Calculated properties

At the r2SCAN level, EuCo2C2 (space group I4/mmm) shows a max. atomic moment of 6.70 μB, a spontaneous magnetization of 1.34 T, a Fermi-level spin polarization magnitude of 30 % and an energy advantage of parallel spin alignment over the best alternative arrangement of 10 meV per magnetic atom. According to r2SCAN shifted to the HSE06 gap, rhombohedral Tl₆MoO₁₂ (space group R-3, No. 148) has a calculated absorption onset energy minus bandgap of 0.46 eV, a direct absorption edge (α = 10 μm⁻¹) of 2.95 eV, a linear absorption coefficient (direct transitions, 589 nm) of 1.3 per μm and an ideal solar conversion efficiency of a 0.5 micron thick PV cell without phonon-assisted absorption of 18.7 %. At the r2SCAN level, BeZnGe2As4 (space group I-42m) shows an electric field gradient (EFG) V_zz at beryllium nuclei of -0.017 ×10²¹ V/m², a η_Q(Be) of 0.00, a magnitude of the Be quadrupole coupling constant of 0.022 MHz, a highest ν_NQR(Be) of 0.011 MHz, an electric field gradient (EFG) V_zz at zinc nuclei of 0.78 ×10²¹ V/m² and a η_Q(Zn) of 0.00. According to rVV10, orthorhombic OsF₂I₂ (space group Cmmm, No. 65) (remark: doubtful: the gap is so narrow that the bands may be crossed or inverted) has a calculated band gap of 0.10 eV. At the r2SCAN+rVV10 level, orthorhombic C₁₀H₁₀N₄ (space group P2₁2₁2, No. 18) shows an effective hole mass parallel to b of 0.90 m₀, a hole mass along the a-axis of 3.0 m₀ and a hole effective mass along [001] of 7.0 m₀. According to r2SCAN, orthorhombic Ca₃AuN (space group Pnma, No. 62) has a volume of 22.2 Å3/atom. As measured, Ca3AuN (Pm-3m) has a volume of 22.42 Å³/atom (diffraction). At the r2SCAN+rVV10 level, tetragonal FeGeAsO (space group P4/nmm, No. 129) (remark: has imaginary modes) shows a most negative vibrational frequency of the lattice of -57 cm^-1 and a largest phonon frequency in the Brillouin zone of 502 cm^-1. At the r2SCAN level, tetragonal CuGaSnS₄ (space group I-4, No. 82) shows a powder d_eff of 28.4 pm/V, a largest nonlinear optical coefficient d with fundamental and second harmonic polarised in the same direction of 38.9 pm/V and a Miller's rule coefficient Δ of 0.119 pm/V. At the r2SCAN level, cubic YAgPd₆O₈ (space group Pm-3, No. 200) shows a real relative permittivity (n² − k²) at 633 nm of 2.4 and an optical dielectric constant (imaginary part, 633 nm) of 11. According to r2SCAN with spin–orbit coupling, hexagonal TiVC₂ (space group P6₃/mmc, No. 194) has an orbital moment of V for c-axis magnetisation of -0.009 μB and an orbital moment of V for a-axis magnetisation of -0.003 μB. According to r2SCAN, orthorhombic Sr₂Ga₅Al₃ (space group Ibam, No. 72) has a spectral reflectance R(λ) at 450 nm of 63 %, a spectral reflectance R(λ) at 550 nm of 58 %, a spectral reflectance R(λ) at 633 nm of 57 % and a spectral reflectance R(λ) at 650 nm of 57 %. According to r2SCAN+rVV10, rhombohedral La₇PdBr₁₂ (space group R-3, No. 148) has a formation energy of -1.90 eV/atom. At the r2SCAN level, monoclinic BaCu₃Zn (space group P2₁/m, No. 11) shows a ρλ figure of merit along the worst transport axis of 43.5 ×10⁻¹⁶ Ω m². At the r2SCAN level, monoclinic Li₂C₂O₄ (space group P2₁/c, No. 14) shows a volume of 9.3 Å3/atom. According to r2SCAN, tetragonal Ca₄Ag (space group I-42d, No. 122) has a shortest Ca–Ag distance of 2.99 Å. According to r2SCAN+U+rVV10, Cs3RbMn2I8 (space group P-3m1) has a shortest Mn–I distance of 2.64 Å, a shortest Rb–I distance of 3.40 Å and a shortest Cs–I distance of 3.67 Å. At the r2SCAN level, 2H-Ag (+1% isotropic strain within the (11-20) plane) shows a lowest zone-centre optic mode frequency (negative when imaginary) of 58.66 cm^-1. According to r2SCAN, rhombohedral Eu₂BN₂Br (space group R-3m, No. 166) (600 K) has a 3rd-order/2nd-order force ratio in percent for thermal displacements with classical statistics of 27, a four-phonon scattering as a percentage of all scattering of heat-carrying phonons of 36 and an off-diagonal contribution to lattice thermal conductivity in percent of 8. At the HSE06 level, triclinic Na₂Ni₂NpSe₄ (space group P-1, No. 2) shows a calculated smallest valence-to-conduction band separation at the same k-point of 1.53 eV. At the r2SCAN level, monoclinic AuZn₃Ga (space group P2₁, No. 4) shows an unscreened plasma energy of the conduction electrons of 6.79 eV, a minimum unscreened plasma energy over polarizations of 6.07 eV, a lowest-energy plasmon of 13.13 eV, a −Re(ε)/Im(ε) at a wavelength of 633 nm of 0.66, a solar absorptance α_s (opaque) of 23 % and a visible light transmission (VLT) through a 10 nm film of 12 %. According to r2SCAN+rVV10, rhombohedral Na₃PaPu₃Se₈ (space group R-3m, No. 166) has a Pa magnetic moment of 0.88 μB and a Pu magnetic moment of 4.85 μB. According to HSE06 with spin–orbit coupling, n-type carriers in monoclinic CuBeGaSe₃ (space group Cm, No. 8) has a maximum power factor per unit relaxation time (PF/τ) at 300 K of 5.4 ×10¹⁰ W/(m K² s), a maximum power factor per unit relaxation time (PF/τ) at 600 K of 18 ×10¹⁰ W/(m K² s) and a maximum power factor per unit relaxation time (PF/τ) at 900 K of 36 ×10¹⁰ W/(m K² s). According to r2SCAN, the vacancy-C pair (V_O–C_O) in monoclinic HfO₂ (space group P2₁/c, No. 14) (remark: C_O–v_O(+6) may not be converged) has a metastable (7+/6+) transition level above the valence band of -0.34 eV and a metastable (6+/5+) transition level above the valence band of 1.65 eV. At the r2SCAN with HSE06 band edges level, Sr-site La (La_Sr) in monoclinic Sr₂V₂O₇ (space group C2/m, No. 12) shows a zero-phonon transition energy for hole capture by the q = 0 defect of 4.03 eV, a Franck–Condon shift for hole capture at charge 0 of 0.37 eV, a photoluminescence peak energy for radiative recombination of a valence-band hole with the defect in charge state 0 of 3.66 eV and an emission bandwidth at 300 K for hole capture by a center of charge 0 of 0.33 eV.